Simulation summary

| crystal | symmetry | system | method | remark | result | experimental value |
|---|---|---|---|---|---|---|
| Ir2 Mg2 P1 | No. 127 | - | r²SCAN | - | ρ 9.627 g/cm³; mean nearest-neighbor separation 2.447 angstrom; lattice parameter a 6.062 angstrom; c-axis length 4.356 angstrom; avg. NN distance at the Ir site (2 neighbors) 2.292 angstrom | - |
| Ca2 Pb1 Se3 Sr1 Te1 | No. 6 | - | r²SCAN | - | ρ 5.148 g/cm³; mean nearest-neighbor separation 3.038 angstrom; lattice parameter a 7.578 angstrom; lattice parameter b 4.374 angstrom; c-axis length 7.623 angstrom; β (conventional cell) 109.3 deg | - |
| HfCl4 | P2/c | - | r²SCAN+D3(BJ) | - | ρ 3.964 g/cm³; mean nearest-neighbor separation 2.368 angstrom; lattice parameter a 6.286 angstrom; lattice parameter b 7.318 angstrom; c-axis length 6.168 angstrom; β (conventional cell) 109.0 deg | density 3.9 g/cm³, a = 6.327, b = 7.377, c = 6.2 Å (diffraction, on the paper's own axes) |
| ZrNb | Fd-3m | - | PBEsol | - | ρ 7.875 g/cm³; mean nearest-neighbor separation 2.932 angstrom; lattice parameter a 6.772 angstrom; avg. NN distance at the Zr site (8 neighbors) 2.932 angstrom | - |
| NaNbTe2 | P-6m2 | - | r²SCAN+rVV10 | - | ρ 6.10 g/cm³; energy above the convex hull of competing phases 21 meV/atom; cohesive energy 3.98 eV atom⁻¹ | - |
| Ba1 Bi1 I1 O2 | No. 107 | - | HSE06 | - | ρ 6.776 g/cm³; mean nearest-neighbor separation 2.602 angstrom; lattice parameter a 4.120 angstrom; c-axis length 14.59 angstrom; avg. NN distance at the Ba site (4 neighbors) 2.580 angstrom | - |
| In1 K1 La4 Te4 | No. 10 | - | r²SCAN+rVV10 | - | ρ 5.63 g/cm³; energy above the convex hull of competing phases 48 meV/atom; cohesive energy 4.58 eV atom⁻¹; DOS(EF) 0.24 per eV per atom | - |
| Ga1 Ti1 Y1 | No. 129 | - | r²SCAN | - | ρ 5.24 g/cm³ | - |
| Ag3 Rb1 Te2 | No. 2 | non-spin-polarized | r²SCAN+rVV10 | - | ρ 6.55 g/cm³; cohesive energy 3.01 eV atom⁻¹ | - |
| Ba3FeSb2O9 | C2/m | - | r²SCAN+U | - | ρ 6.84 g/cm³ | - |
| Ca2 In1 Ni4 Sn3 | No. 115 | - | r²SCAN | - | ρ 6.62 g/cm³ | - |
| amorphous Ba50Hf27Ta23 oxide | - | - | r²SCAN+rVV10 | a learned potential made the glass | mass density 6.79 g/cm³ | - |